DFT results

According to GW (G0W0@r2SCAN), cubic Be3MgSe4 (space group P-43m) has a calculated minimum direct band gap of 4.174 eV. According to HSE06, rhombohedral LiNSeTh (space group R-3m) (+6.75% shear strain between [11-20] and [1-100]) has a calculated minimum direct band gap of 2.878 eV, a strain energy of 12.19 meV atom⁻¹ and a shear stress of 3.045 GPa. According to HSE06, trigonal Al3As4In3P2 (space group P3m1) (-1.5% biaxial strain in the (0001) plane) has a calculated minimum direct band gap of 1.375 eV, an orientationally averaged effective hole mass (harmonic average) of 0.234 m₀, a strain energy of 5.348 meV atom⁻¹ and an average in-plane normal stress (+ tensile, − compressive) of -2.343 GPa. At the HSE06 level, cubic As3BiGa4 (space group P-43m) shows a calculated minimum direct band gap of 0.284 eV. According to HSE06, Al2PAs (space group Pmn21) (+2.4% uniaxial strain along [010], other dimensions held) has a calculated minimum direct band gap of 2.391 eV and an orientationally averaged effective hole mass (harmonic average) of 0.377 m₀. According to HSE06, tetragonal HfN2Zn (space group I41/amd) has a calculated minimum direct band gap of 2.890 eV and a median energy of optical transitions of 6.597 eV. According to PBEsol, rhombohedral BaCa2O6Se (space group R-3) has a calculated minimum direct band gap of 2.845 eV. According to evGW0@r2SCAN, orthorhombic Ca3O4Zn (space group Amm2) has a calculated minimum direct band gap of 4.427 eV and a median energy of optical transitions of 10.25 eV. At the r2SCAN level, a (010)-oriented double perovskite Ca2O6SbSc surface (11.3 Å film) shows a calculated minimum direct band gap of 2.926 eV. According to HSE06, rock-salt MgTe has a calculated minimum direct band gap of 3.029 eV. When MgTe (F-43m) is measured, the band gap is 3.6 eV. According to r2SCANh, Ca2AgAlTe4 (space group I-42m) has a calculated minimum direct band gap of 2.723 eV. According to HSE06, monoclinic O8Sc4Ti (space group C2/m) has a calculated minimum direct band gap of 4.559 eV. According to HSE06, monoclinic As3Li4PSr4 (space group Pm) (at 1 GPa) has a calculated minimum direct band gap of 1.727 eV and an orientationally averaged effective hole mass (harmonic average) of 0.329 m₀. At the PBEsol+D3 level, orthorhombic AlB2GaN4 (space group Amm2) (+1.6% biaxial strain in the (001) plane, other dimensions held) shows a calculated minimum direct band gap of 3.034 eV. According to HISS, rhombohedral AlAs4In4Sb (space group R3m) has a calculated minimum direct band gap of 0.934 eV and an orientationally averaged effective hole mass (harmonic average) of 0.143 m₀. At the PBE0@PBE level, hexagonal La2O3 (space group P-3m1) (+2% biaxial strain in the (11-20) plane, other dimensions held) shows a calculated minimum direct band gap of 6.573 eV. Measurements on La2O3 (C-form, Ia-3) find an optical gap of 5.6 eV (film, onset of strong absorption, UV absorption edge).